Calculated properties

Crystal	Symmetry	Case	Method	Mean atomic volume [A^3/atom]	lab value
Mo2W5	R-3m	-	PET-OMAD-S (machine-learned potential)	15.6	-
Sn2Ge3SeTe4	R3m	-2.4% biaxial strain in the (11-20) plane	rev-vdW-DF2	28.7	-
trigonal HoNdCs2O4	P-3m1	-	r²SCAN	19.2	-
orthorhombic Pa2AgCeO8	F222	-	r²SCAN	13.2	-
monoclinic Al6NaRb2F21	C2	-	r²SCAN	13.1	volume 13.17 Å³/atom (diffraction)
tetragonal Cu4Pd3Ni	P4/mmm	-	r²SCAN	12.7	-
tetragonal GaInCo2Ir2Hf2	P-4m2	-	r²SCAN	15.5	-
triclinic C10H16N4O7Zn	P-1	-	r2SCAN+rVV10	9.1	-
tetragonal NpIn2Cl6	P42/mnm	-	r2SCAN+rVV10	34.7	-
Al3GaP2Sb2	Pm	-	r²SCAN	24.5	-
rhombohedral ZnNi4	R-3m	-	r²SCAN	11.0	-
rhombohedral AmRbPo2	R-3m	-	r2SCAN+rVV10	41.2	-
tetragonal In2CuZr	P4/mmm	-	r²SCAN	19.4	-
α-AgGaO2	R-3m	-	r²SCAN	12.0	AgGaO2 (Pna21): volume 13.59 Å³/atom (293 K, diffraction)
tetragonal Nb3Ti5	P4/mmm	-	PBEsol	16.8	-
cubic In4K4Ge19	P-43n	-	r²SCAN	24.8	-
Nb0.524Mo0.476Si2	P6222	random solid solution	r²SCAN	13.9	-
orthorhombic GaKOS	Pmm2	-	PBEsol+D3(BJ)	20.0	-
NaRhBi	P4/nmm	-	r²SCAN	23.1	-
tetragonal dilithium tetraborate	I41cd	-	rVV10	9.0	volume 8.85 Å³/atom (diffraction)
tetragonal In3NiSc4	P4/mmm	spins ferromagnetic	SOGGA11	22.3	-
cubic Co4HoTb	F-43m	-	r²SCAN	15.2	-
Cd7S4Te3	R3m	-	PBEsol	28.5	-
low-temperature trilithium arsenate	-	-	r²SCAN	10.4	-